DFT results

Q: What does r²SCAN+rVV10 give for K2GeI6 in P4/mnc, no. 128?
A: The E_f is -0.84 eV/atom.

Q: What does r²SCAN+U give for sodium manganese fluoride (NaMnF4) in Cmm2, no. 35?
A: The theoretical Eg^dir is 1.40 eV.

Q: What does r²SCAN give for TbW4C4 in I4/m?
A: The density ρ is 13.86 g/cm3, the energy relative to the most stable decomposition products is 75 meV/atom and the density of states at the Fermi energy is 0.43 per eV per atom.

Task: estimate the r²SCAN result for ErPt2In in P63/mmc.
Answer: density ρ 14.07 g/cm3, energy relative to the most stable decomposition products -24 meV/atom and density of states at the Fermi energy 0.55 per eV per atom

Q: What does RPBE give for a sheet of YBi3O4Cl4 (remark: doubtful: it includes the strain energy of another functional's geometry)?
A: The enthalpy of mixing from the two-dimensional end members BiOCl and YOCl of the same structure type is 5.429 meV/atom.

Q: What does GGA-PBEsol give for CaMoTeO6 in P-421m (compare: mixture)?
A: The PBEsol equilibrium volume is 14.09 Å3/atom and the E_f (PBEsol) is -2.036 eV/atom.

Q: What does r²SCAN, with a core hole give for MgAl2Te4 in R-3m (element: Te)?
A: The mean EB(Te 3d5/2) with the core hole included is 572.65 eV and the range of Te 3d5/2 core-level binding energies across sites is 1.27 eV.

Task: estimate the GGA-PBEsol result for vanadium aluminum carbide MAX phase in P6_3/mmc, no. 194 (P = 9 GPa).
Answer: volume per atom 11.2 Å3/atom

Task: estimate the r²SCAN+rVV10 result for lithium technetium iodide (Li2TcI6) in P-31m, no. 162.
Answer: largest site-resolved magnetic moment 2.15 μ_B, spontaneous magnetization 0.00 T and magnetic energy difference ΔE = E_other − EFM (lowest-energy other order) -38 meV per magnetic atom

Task: estimate the r²SCAN result for LaMoZn12 intermetallic in Fm-3c, no. 226.
Answer: E_f -0.06 eV/atom

Q: What does GGA-PBE give for In3AuSn in Cm?
A: The shortest In–neighbor distance in the first coordination shell is 2.842 angstrom and the d_max from In to its first coordination shell is 3.232 angstrom.

Q: What does linear response in PBEsol give for YMgIr4 intermetallic in F-43m, no. 216?
A: The electron-phonon mass enhancement parameter λ is 1.40.

Task: estimate the optB86b-vdW result for CsCl-type AgSc.
Answer: mean density of states in a window of roughly ±0.2 eV centred on EF 0.845 states/eV per atom, average Fermi velocity 4.365 10⁵ m/s, Drude plasma energy ħω_p averaged over directions 4.870 eV and ⟨ρλ⟩ (orientational average) 10.60 10⁻¹⁶ Ω m²

Task: estimate the GGA-PBEsol result for zinc(II) selenide (ZnSe).
Answer: incompressibility 66 GPa
Measurements on it find a bulk modulus of 62 GPa (zincblende, ultrasonic).

Task: estimate the HSE06+D3 result for MgYCI in P-3m1, no. 164.
Answer: theoretical Eg^dir 2.68 eV, density ρ 5.08 g/cm3 and energy relative to the most stable decomposition products 38 meV/atom

Task: estimate the r²SCAN result for MgVB4 in Immm (no spin).
Answer: E_f -0.43 eV/atom

Task: estimate the SevenNet-0 (machine-learned potential) result for HfSiC2 in P3m1, no. 156 (remark: without LO-TO splitting).
Answer: highest-frequency Γ mode without LO–TO splitting 787 cm⁻¹

Q: What does GGA-PBE give for lead monoxide (PbO) in Pbcm, no. 57?
A: The theoretical E_gap is 2.25 eV.
In experiments on it, the band gap is 2.67 eV (orthorhombic, 300 K, indirect).

Q: What does r²SCAN give for CePt2Sn2 intermetallic in P4/nmm, no. 129 (remark: the magnetic order is undecided)?
A: The largest site-resolved magnetic moment is 1.05 μ_B and the absolute value of the spin polarization at EF is 8 %.

Task: estimate the r²SCAN+rVV10 result for sodium beryllium arsenide (NaBe4As4) in Cmmm, no. 65.
Answer: density ρ 3.59 g/cm3, cohesive energy per atom 3.39 eV/atom and density of states at the Fermi energy 0.186 per eV per atom

Q: What does GGA-PBE give for GdGaO3 in R-3c?
A: The theoretical E_gap is 3.02 eV.

Q: What does r²SCAN give for potassium digermanate (K2Ge2O5) in P1, no. 1?
A: The net magnetization is 0.00 Bohr magnetons per atom.

Q: What does r²SCAN give for lanthanum platinum phosphide (LaPtP) in P6_3/mmc, no. 194?
A: The volume per atom is 21.2 Å3/atom.

Task: estimate the r²SCAN+rVV10 result for palladium platinum arsenide (PdPtAs4) in P2_1/c, no. 14.
Answer: E_f -0.48 eV/atom

Task: estimate the r²SCAN result for K3CoAs2 in C2/m.
Answer: net magnetization 0.00 Bohr magnetons per atom

Task: estimate the GW (G0W0 from PBE) result for zinc-blende BeS in F-43m (+1.6% uniaxial strain along [111]).
Answer: theoretical E_gap 4.53 eV
Experimentally, unstrained BeS (F-43m) has a band gap of 5.5 eV.

Task: estimate the r²SCAN result for niobium metal (Nb).
Answer: ⟨ρλ⟩ (orientational average) 3.967 10⁻¹⁶ Ω m²
Experimentally, it has a product of resistivity and mean free path of 3.72 10⁻¹⁶ Ω m² (the material constant of Mayadas et al.).

Q: What does HSE give for TiB4O8 in I4_1/a, no. 88?
A: The theoretical Eg^dir is 5.89 eV, the density ρ is 2.29 g/cm3 and the energy relative to the most stable decomposition products is 44 meV/atom.

Q: What does GGA-PBE give for gallium(III) nitride (GaN) (applied [0001]–[11-20] shear of +1.8%)?
A: The frequency of the lowest Γ-point optical mode (negative values denote imaginary frequencies) is 137.5 cm⁻¹, the average ε∞ is 5.989 and the static refractive index n(0) averaged over directions is 2.447.
In experiments on unstrained GaN (hexagonal, P63mc), the electronic permittivity is 5.35 (298 K) and the refractive index is 2.4.

Q: What does r²SCAN+D4 give for YGeTe4 in P4/nmm?
A: The volume per atom is 29.5 Å3/atom.

Q: What does rSCAN give for α-tantalum hemicarbide (P = 3 GPa)?
A: The mean density of states in a window of roughly ±0.2 eV centred on EF is 0.228 states/eV per atom.

Q: What does r²SCAN give for LuPt2 intermetallic in Fd-3m, no. 227?
A: The α_sol (flat surface) is 42 %, the negative of the ratio of the real to the imaginary part of the permittivity at 633 nm is 0.00, the reflectance (633 nm) is 47 %, the visible light transmittance of a film 10 nm thick is 12 %, the polarised reflectance contrast ΔR at 633 nm is 0 points and the ωp,mid/ωp,max (principal values) is 1.